La6RhIr2 (C2/c) by DFT-r2SCAN -> Fermi-level DOS projected onto La 5d orbitals (per eV per La atom) 0.79, Fermi-level DOS projected onto La 4f orbitals (per eV per La atom) 0.075, Fermi-level DOS projected onto Rh 4d orbitals (per eV per Rh atom) 0.12, Fermi-level DOS projected onto Ir 5d orbitals (per eV per Ir atom) 0.11
SnAu₂Y (Fm-3m, #225) by DFT-r2SCAN -> 5p orbital population per Sn atom (occupied states) 3.0, DOS-weighted average of E − EF over occupied Sn 5p states -3.56 eV
hexagonal gallium sesquisulfide, evaluated at temperature T = 600 K by DFT-r2SCAN -> κL along a in a single 100 nm grain 1.9 W m⁻¹ K⁻¹, lattice thermal conductivity κL of an individual 100 nm crystallite along the b axis 1.9 W m⁻¹ K⁻¹, phonon thermal conductivity in the c direction inside one 100 nm grain 1.9 W m⁻¹ K⁻¹
half-Heusler BiPdGd, 155Gd Mössbauer resonance by r²SCAN+rVV10 -> gadolinium isomer shift δIS (rel. to source in SmPd₃ matrix) 0.43 mm/s, quadrupole coupling eQV_zz at the Gd site -0.03 mm/s, Gd-site Vzz -0.069 ×10²¹ V/m², EFG asymmetry (Gd) 0.00
Rh₂CuNb₃ (C2/m, #12) by DFT-r2SCAN -> average DOS within approximately ±0.4 eV of the Fermi level 0.834 states/eV per atom, frequency of the highest optical mode at Γ in the computed cell 258.1 cm^-1, excess enthalpy over a mechanical mixture of P2/m NbRh and P2/m NbCu -3.074 meV atom⁻¹
magnesium orthostannate (Pbam, #55), conduction-band electrons by r²SCAN + spin-orbit coupling -> thermoelectric power at 900 K and a carrier density of 1e+18 cm⁻³ -496 μV/K, thermoelectric power at 900 K and a carrier density of 1e+19 cm⁻³ -300 μV/K, thermoelectric power at 900 K and a carrier density of 1e+20 cm⁻³ -127 μV/K
Ga₂Ca₂Se₂S₃ (P-3m1, #164) by an optimally tuned hybrid (PBE-based) -> SR exact-exchange weight from optimal tuning 35.6 %, spread of the WF selected for tuning 2.02 Å²
CoCdCsH₆ (P312, #149), 3 GPa by DFT-HSE06 -> theoretical VBM–CBM gap 3.44 eV
indium gallium zinc oxide (P2/m, #10), defect pair of a Zn antisite on the Ga site and a substitutional Si impurity at the Ga site (Zn_{Ga}–Si_{Ga}), ordered alloy structure by PBE0 -> association energy (positive = bound) for (Si_{Ga}–Zn_{Ga})⁺ formed from Si_{Ga}⁺ + Zn_{Ga}⁰ 0.25 eV, association energy (positive = bound) for (Si_{Ga}–Zn_{Ga})⁰ formed from Si_{Ga}⁺ + Zn_{Ga}⁻ 0.57 eV
Tl₄TeBr₂ (I-42d, #122) by r²SCAN+rVV10 -> average volume per atom 33.8 Å³/atom
Mg3Se2S (Cc), Li on Mg's site, site 4a at 0.02 0.42 0.01, in the growth that favours it most by r²SCAN+rVV10 with HSE06 band edges (remark: further charges may be stable) -> formation energy at the VBM for charge state 0 0.95 eV, formation energy at the VBM for charge state -1 2.28 eV
R-3m RbNdS2(10-14) on Fm-3m PbTe(110) by r²SCAN+rVV10 with HSE06 band edges (remark: 4f levels left out) -> hole barrier from RbNdS₂ into PbTe -1.47 eV, electron barrier from PbTe into RbNdS₂ 1.22 eV
Hg2SICl (C2/m) by DFT-HSE06 -> theoretical VBM–CBM gap 2.10 eV
Mg₂AsN₃ (Cmc2₁, #36), evaluated at temperature T = 300 K by DFT-r2SCAN -> median free path ℓ of the phonons that carry heat 140 nm, thermal-conductivity-weighted median phonon group velocity 4.3 km/s, τ_median of heat-conducting phonons 27 ps
ZrSe5 (Cmcm) by r²SCAN + spin-orbit coupling (remark: The undoped crystal's own electrons and holes change the coefficient by 10 μV/K or more up to 10¹⁸ per cm³ at 300 K, up to 10¹⁹ at 600 K and up to 10²⁰ at 900 K, and the second set's often at heavier doping and lower temperature too. Those values, of which some even have their sign reversed, hang on the gap, and on giving electrons and holes the same relaxation time. r2SCAN usually makes a gap too narrow. HSE06 gives these bands a gap of 0.19 eV) -> Sa (undoped, 300 K) -67 μV/K, Sa (undoped, 600 K) -67 μV/K, Sa (undoped, 900 K) -64 μV/K, undoped b-axis Seebeck coefficient at 300 K 45 μV/K, undoped b-axis Seebeck coefficient at 600 K 60 μV/K, undoped b-axis Seebeck coefficient at 900 K 67 μV/K
La₄SiN₂ (Cmcm, #63) by DFT-r2SCAN -> average volume per atom 23.1 Å³/atom
SnRh₂U₂ (P4/mbm, #127) by DFT-r2SCAN -> average Bader charge of U 1.39 e, average Bader charge of Rh -1.20 e, average Bader charge of Sn -0.37 e
parkerite-type Bi₂Pd₃Se₂ by DFT-r2SCAN -> formation enthalpy -0.38 eV atom⁻¹
ferrotapiolite (ferrous tantalate) by r²SCAN+U and HSE06 -> highest infrared-active longitudinal optical mode frequency 876 cm^-1
KNpAs₂O₈ (C2/m, #12) by r²SCAN shifted to the HSE06 gap -> E_onset (direct absorption, α = 1/μm) 2.98 eV, theoretical absorption onset energy minus bandgap 0.03 eV, E_onset (direct absorption, α = 10/μm) 3.25 eV, linear absorption coefficient (direct transitions, 589 nm) 0.00 per μm, ideal solar conversion efficiency of a 0.5 micron thick PV cell without phonon-assisted absorption 4.3 %
orthorhombic barium silicide, ε_[010] = -3%, uniaxial by PBEsol+D3 -> theoretical minimum direct band gap 0.907 eV [observed: BaSi2 (Pnma): smallest direct gap 1.39 eV (film, 500 nm, 295 K, direct absorption edge from photocurrent spectrum)]
Na3Nd2SmTe6 (C2/m) by r²SCAN+rVV10 -> formation enthalpy -1.58 eV atom⁻¹
La2MgAg3Zn4 (P-4m2) by DFT-r2SCAN -> volume-normalized absorption cross section of a small nanosphere in water (400–700 nm) 26 μm²/μm³, volume-normalized absorption cross section of a small nanosphere in water (700–1350 nm) 4.9 μm²/μm³
BeGeAsP (Cc, #9) by DFT-r2SCAN -> me* at 15° from a 0.30 m_0, electron m* (∥ b) 0.33 m_0, electron effective mass at 15° from the normal to the ab plane 0.66 m_0